We ran r2SCAN meta-GGA on BaCaPt2As2 (space group P-3m1) and found that its width of the energy range where the principal components of Re ε differ in sign is 0.30 eV and its average interband contribution to Im(ε) in the 800–2500 nm range is 11.
When monoclinic HgSbO₂I (space group P2₁/m, monoclinic) is calculated with HSE06+D3, the a is 7.492 angstrom, the unit-cell edge length b is 4.148 angstrom, the lattice constant c is 7.719 angstrom, the density ρ is 6.663 g/cm³, the mean distance to the closest neighbouring atom is 2.146 angstrom and the conventional unit cell angle β is 89.98 degrees.
When hexagonal Pt₂TaGa (space group P6₃/mmc, hexagonal) is calculated with r2SCAN meta-GGA, the average QTAIM atomic volume of Pt is 19.7 Å3, the average QTAIM atomic volume of Ta is 13.8 Å3 and the average QTAIM atomic volume of Ga is 12.0 Å3.
We ran r2SCAN meta-GGA on rhombohedral BaPt₂Cu (space group R3m, rhombohedral) and found that its ΔE_f is -0.6 eV/atom.
We ran r2SCAN meta-GGA on hexagonal CaAl₂P₂ (space group P6₃/mmc, hexagonal) and found that its bulk modulus K is 73 GPa.
When alpha-quartz germanium dioxide is calculated with r2SCAN+D3, the mean atomic volume is 13 Å³/atom. In experiments on GeO2 (P3121), the volume is 13.54 Å³/atom (298 K, diffraction).
We ran r2SCAN meta-GGA on triclinic FeGe₄P₄ (space group P1, triclinic) and found that its maximum Pockels coefficient r_max is 3.21 pm/V, its largest product of the cubed refractive index and the Pockels coefficient is 211 pm/V and its maximum n³r/ε with ε along the applied field is 11.2 pm/V.
When a 2D sheet of MnSeTe (bilayer, parallel stacking, Se over Mn) is calculated with HSE03, the magnetic moment is 1.1 μ_B/atom.
When monoclinic LaY(BO₃)₂ (space group P2₁/c, monoclinic) is calculated with r2SCAN meta-GGA, the bulk modulus K is 92 GPa.
When cubic SrMgNiH₄ (space group P2₁3, cubic) is calculated with r2SCAN meta-GGA, the m_e* is 1.30 m_e.
When the (110) facet of tetragonal VPt₈ (space group I4/mmm, tetragonal) is calculated with r2SCAN meta-GGA, the surface energy σ is 1.9 J/m2.
When orthorhombic Fr₃NaCl₄ (space group Amm2, orthorhombic) is calculated with r2SCAN+rVV10, the density-of-states mass of conduction electrons is 0.40 m_e, the 300 K effective density of conduction-band states N_C is 6.3e+18 cm⁻³, the energy separation to the next conduction band is 1.27 eV, the effective mass of a hole (m*_h) is 5.8 m_e, the hole DOS effective mass is 13 m_e and the effective density of states in the valence band at room temperature is 1.1e+21 cm⁻³.
When the (001) facet of monoclinic Y₅Ta₂O₁₂ (space group C2/m, monoclinic) is calculated with r2SCAN meta-GGA, the surface energy σ is 1.2 J/m2.
When orthorhombic TaNiB (space group Pnma, orthorhombic) is calculated with r2SCAN meta-GGA, the mean atomic volume is 11 Å³/atom.
When Si(110) covered by Ru₂Si, with interfacial Ir is calculated with r2SCAN meta-GGA, the interfacial energy γ is -0.61 J/m2.
We ran r2SCAN meta-GGA on tetragonal Mn₂FeInC (space group P4/mmm, tetragonal) and found that its shear elastic modulus is 75.6 GPa, its modulus of elasticity is 190 GPa, its Poisson ratio (ν) is 0.26, its density ρ is 7.43 g/cm³, its hydrostatic bulk modulus is 129 GPa and its universal anisotropy index (5G_V/G_R + K_V/K_R − 6) is 0.17.
We ran r2SCAN+rVV10 on monoclinic K₂Sc₂SnSe₆ (space group C2/m, monoclinic) and found that its number of 3p electrons per potassium atom in filled states is 6.0, its occupied K 3p band center relative to the valence band maximum is -13.51 eV, its number of 3d electrons per scandium atom in filled states is 1.6, its number of 5s electrons per tin atom in filled states is 1.2, its occupied Sn 5s band center relative to the valence band maximum is -7.48 eV and its number of 5p electrons per tin atom in filled states is 2.0.
When hexagonal LaAg₃(CN)₆·3H₂O (space group P6₃/mcm, hexagonal) is calculated with r2SCAN+rVV10, the number of 1s electrons per hydrogen atom in filled states is 0.4 and the occupied H 1s band center relative to the valence band maximum is -8.03 eV.
We ran r2SCAN+rVV10 on non-crystalline In₀.₆₉Sn₀.₁₆Ga₀.₁₅O₁.₅₈ (remark: a learned potential made the glass) and found that its density ρ is 6.674 g/cm³, its modulus of elasticity is 116 GPa, its mean coordination of the cations is 5.59, its mean bond distance is 2.117 angstrom and its ΔE_form is -1.81 eV/atom.
When the (100) facet of cubic Cu₃Ti₂Nb₂O₁₂ (space group Pn3̄, cubic) is calculated with r2SCAN+U, the surface energy σ is 1.6 J/m2.
When monoclinic Rb₃ZnB₅O₁₀ (space group P2₁/c, monoclinic) is calculated with r2SCAN meta-GGA, the number of 4p electrons per rubidium atom in filled states is 6.0, the occupied Rb 4p band center relative to the valence band maximum is -8.84 eV, the number of 3d electrons per zinc atom in filled states is 9.9, the occupied Zn 3d band center relative to the valence band maximum is -3.71 eV, the number of 2p electrons per boron atom in filled states is 1.1 and the occupied B 2p band center relative to the valence band maximum is -4.80 eV.
When cubic GaSb(110) on an orthorhombic GeSe(001) substrate is calculated with r2SCAN+rVV10, the ideal work of separation is 0.38 J/m2, the minimum interfacial distance is 2.49 angstrom and the interface dipole Δ is -0.08 eV.
When tetragonal LaPtPdAl₂ (space group P4/nmm, tetragonal) is calculated with WC, the average DOS within approximately ±0.2 eV of the Fermi level is 0.752 states/eV per atom.
We ran r2SCAN + SOC on monoclinic hexabromodisilane (SiBr₃) (space group C2/m, monoclinic) and found that its SOC-induced valence-band spin splitting is 0.00 meV, its linear-in-k valence-band spin-splitting parameter is 0.00 eV Å, its energy separation of the spin-split conduction bands is 0.00 meV and its SOC-induced spin-splitting parameter α (conduction band) is 0.00 eV Å.
We ran HSE06 hybrid DFT on orthorhombic AgInHfS₃ (space group Cmcm, orthorhombic) and found that its calculated minimum direct band gap is 1.37 eV, its bandgap calculated with spin–orbit coupling (SOC) is 1.33 eV and its calculated spin-orbit-corrected direct band-gap energy is 1.36 eV.
We ran PET-OMAD-S+D3(BJ) (machine-learned potential) on monoclinic C₂N₄O₄S₃ (space group C2/c, monoclinic) and found that its mean atomic volume is 15 Å³/atom. As measured, it has a volume of 15.61 Å³/atom (293 K, diffraction).
When tetragonal LaRhCuP₂ (space group I4̄m2, tetragonal) is calculated with r2SCAN meta-GGA, the mean Bader charge on lanthanum atoms is 1.55 e, the mean Bader charge on rhodium atoms is -0.41 e, the mean Bader charge on copper atoms is 0.25 e and the mean Bader charge on phosphorus atoms is -0.70 e.
We ran r2SCAN + SOC on Heusler Ir₂MnGa and found that its magnetocrystalline anisotropy energy per unit volume is 5.24 MJ/m³ and its E_MAE is 1.8 meV per magnetic atom.
When orthorhombic ZrNiSi₂ (space group Immm, orthorhombic) is calculated with r2SCAN meta-GGA, the distance between the nearest nickel and silicon atoms is 2.21 angstrom, the nearest-neighbour Si–Si distance is 2.27 angstrom, the distance between the nearest zirconium and silicon atoms is 2.70 angstrom and the distance between the nearest zirconium and nickel atoms is 2.89 angstrom.
When tetragonal Hf₂NbFe (space group P4/mmm, tetragonal) is calculated with r2SCAN + SOC, the Fe orbital moment for magnetization along the c axis is 0.019 μ_B.
When free carriers (electrons) in itsiite (Ba₂CaSi₄B₂O₁₄) is calculated with r2SCAN + SOC, the largest ratio of power factor to scattering time at room temperature is 3.0 ×10¹⁰ W/(m K² s), the largest ratio of power factor to scattering time at 600 K is 8.3 ×10¹⁰ W/(m K² s) and the largest ratio of power factor to scattering time at 900 K is 14 ×10¹⁰ W/(m K² s).
When hydrogen interstitial at the ScSi(010)/Si(001) interface (incorporated dose: 0.42x10^14 at/cm2) is calculated with r2SCAN meta-GGA (remark: an idealized interface; this method failed its lab check), the interfacial segregation energy (Si bulk reference) is -1.96 eV and the interfacial segregation energy relative to bulk ScSi is 0.06 eV.